Reported measurements

As measured, CdSnAs2 (I-42d, polycrystal) is found to have an electron mass of 0.02 m_e.
As measured, AgIn5S8 (Fd-3m) is found to have an electron mass of 0.2 m_e.
PbS (Fm-3m, longitudinal, 4 K) was studied experimentally, and its electron mass equals 0.105 m_e.